HSE06 hybrid DFT predicts that C on O's site in delafossite LaCuO2 (R-3m) has a (+3/+4) CTL above the VBM of 0.46 eV, a (+3/+4) CTL below the CBM of 3.40 eV, a (-1/0) CTL above the VBM of 2.36 eV, a (-1/0) CTL below the CBM of 1.51 eV, a (-2/-1) CTL above the VBM of 3.00 eV and a (-2/-1) CTL below the CBM of 0.87 eV. r2SCAN meta-GGA gives In₄AsP₃ (No. 38) an optical dielectric constant calculated with r2SCAN of 10.42. r2SCAN+U predicts that Mg₃₀ZnCrO₃₂ (No. 123) has a 300 K effective density of valence-band states N_V of 5.5e+20 per cm³ and a separation of the two highest valence bands in the VBM spin channel of 1.55 eV. r2SCAN with HSE06 band edges gives Sm on Ca's site in Ca2BiO2(AsO4) (Cmc21) (in the growth that favours it most) a defect formation energy of the +1 charge state for E_F at the valence band edge of -2.03 eV and a defect formation energy of the -1 charge state for E_F at the valence band edge of 4.62 eV. r2SCAN+rVV10 gives AsS (No. 186) a calculated band gap of 0.00 eV. Measurements on AsS (realgar, P21/c) find a band gap of 2.5 eV. r2SCAN meta-GGA gives ScHf₂Rh₂ (No. 63) a bare Drude plasma energy of 3.89 eV, a smallest principal Drude plasma energy ħω_p of 2.08 eV, a lowest-energy plasmon of 13.06 eV, a −ε′/ε″ (633 nm) of 0.22, a solar-weighted absorptance of an optically thick sample of 41 % and a T_lum (film thickness 10 nm) of 32 %. r2SCAN+rVV10 gives a BaAg₅(112̄1)/Ra(100) stack a work of separation per unit area of 1.07 J m⁻², a smallest cross-interface atomic separation of 3.42 Å and a contact potential of 0.969 eV. r2SCAN meta-GGA gives Ba2Ge (Pnma) a calculated band gap of 0.19 eV. r2SCAN meta-GGA predicts that Sc₅HfN₆ (No. 12) has a volume per atom of 11.4 A^3/atom. HSE06 hybrid DFT gives RbPbIO₆ (No. 182) a volume per atom of 18.0 A^3/atom. r2SCAN meta-GGA predicts that the (10-11) surface of Nb10Si6C (P-31m) (ending in Nb over NbSi) has an outward displacement of the outermost Nb atoms relative to the slab centre of -0.39 Å. DFT (PBEsol) predicts that fluorite-type CoSi2 (Fm-3m) has a bulk modulus of 196 GPa. As measured, CoSi2 (Fm-3m) has a bulk modulus of 158 GPa (298 K, 660 Å film on Si(100), from fitted C11 and C12, Brillouin scattering). optB88-vdW gives orthorhombic GeSe a volume per atom of 24.4 A^3/atom. In experiments on GeSe (Pnma), the volume is 22.91 Å³/atom (diffraction). r2SCAN+rVV10 and r2SCAN predicts that CdAlSbSe (No. 160) (remark: signs depend on the cell's orientation) has an e15 component of the piezoelectric stress tensor of 0.04 C/m2, an e22 component of the piezoelectric stress tensor of 0.03 C/m2, an e31 component of the piezoelectric stress tensor of -0.08 C/m2 and an e33 component of the piezoelectric stress tensor of -0.25 C/m2. r2SCAN meta-GGA predicts that HfTi₃P₄ (No. 156) has a bulk modulus of 145 GPa. r2SCAN+rVV10 predicts that CuC6O4N8H4 (P-1) has a hole eff. mass (2° from a) of 4.7 mₑ, a hole effective mass at 17° from the b axis of 7.4 mₑ and a hole effective mass at 7° from the normal to the ab plane of 32 mₑ. r2SCAN meta-GGA predicts that Ba₂Ag₂S₂Se (No. 12) ((001)-plane biaxial strain: +3%) has a softest optical mode frequency at q = 0 (negative if unstable) of 46.98 1/cm. PET-MAD-S 1.6 (machine-learned potential) gives Hf3TaSiGe (Aem2) a formation energy per atom of -0.68 eV/atom. r2SCAN meta-GGA predicts that BiRhO3 (Cmcm) has an average Bader charge of Bi of 1.92 e, an average Bader charge of Rh of 1.32 e and an average Bader charge of O of -1.08 e. r2SCAN meta-GGA gives shandite-type Rh₃Pb₂Se₂ an energy below which phonons contribute half of the electrical resistivity at 77 K of 7.7 meV. r2SCAN meta-GGA gives TbTiO3F (P21/c) a density ρ of 6.35 g/cm3 and a formation energy with respect to competing phases of 11 meV/atom. r2SCAN+rVV10 predicts that Ba₂MgGa₂As₄ (No. 12) has a n(Ba 5p) per atom summed over filled states of 6.0, a barium 5p band centre (filled states only, valence band top at zero) of -13.93 eV, a n(Ga 4s) per atom summed over filled states of 1.1, a gallium 4s band centre (filled states only, valence band top at zero) of -7.42 eV, a n(Ga 4p) per atom summed over filled states of 1.9 and a n(As 4s) per atom summed over filled states of 1.7. PET-OMAD-S (machine-learned potential) predicts that GaAlP₂ (No. 166) ((0001)-plane biaxial strain: +2%) (remark: without LO-TO splitting) has an ω_max(Γ) of 441 1/cm. r2SCAN+rVV10 gives non-crystalline B₆₉N₃₁ (2.935 g/cm3) (remark: a learned potential made the glass; this method failed its lab check; its conductivities tend to be low) a κ_AF at 600 K of 3.11 W/(m K). r2SCAN meta-GGA gives Li₄Sr₂CaAs₄ (No. 71) a volume per atom of 20.7 A^3/atom. r2SCAN meta-GGA gives Ir2PdZn8 (Immm) an elastic stiffness C11 of 223 GPa, an elastic stiffness C12 of 109 GPa, an elastic stiffness C13 of 143 GPa, an elastic stiffness C22 of 159 GPa, an elastic stiffness C23 of 115 GPa and an elastic stiffness C33 of 166 GPa. r2SCAN+rVV10 predicts that Ag2ReCl6 (R-3) has a hull distance of 0.0 meV/atom, a cohesive energy E_c of 3.30 eV/atom, a density ρ of 5.04 g/cm3 and a ΔH_f (incl. SOC) of -0.818 eV/atom. r2SCAN+rVV10 predicts that non-crystalline 73.4ZnO–26.6In₂O₃ (mol%) (remark: a learned potential made the glass) has a harmonic lattice specific heat C_V at 500 K of 0.480 kJ/(kg K) and a harmonic lattice specific heat C_V at 600 K of 0.492 kJ/(kg K). r2SCAN+D3(BJ) gives C6H4ClAs3 (P-1) (remark: doubtful) a CBM effective mass of 0.78 mₑ. r2SCAN+rVV10 predicts that SrPdCl₆ (No. 166) has an elastic stiffness C11 of 20.0 GPa, an elastic stiffness C12 of 16.3 GPa, an elastic stiffness C13 of 29.2 GPa, an elastic stiffness C33 of 86.8 GPa, an elastic stiffness C44 of 27.0 GPa and an elastic stiffness C14 of -5.2 GPa. r2SCAN+rVV10 predicts that H₂SO₄ (No. 15) has an electron DOS effective mass of 0.54 mₑ, an electron effective density of states (Nc) at 300 K of 1e+19 per cm³, an energy separation to the next conduction band of 1.79 eV, a hole eff. mass of 4.6 mₑ, a m*_DOS,h of 6.9 mₑ and a 300 K effective density of valence-band states N_V of 4.6e+20 per cm³. r2SCAN+U+rVV10 gives RuVCl₆ (No. 157) a CBM effective mass of 4.00 mₑ.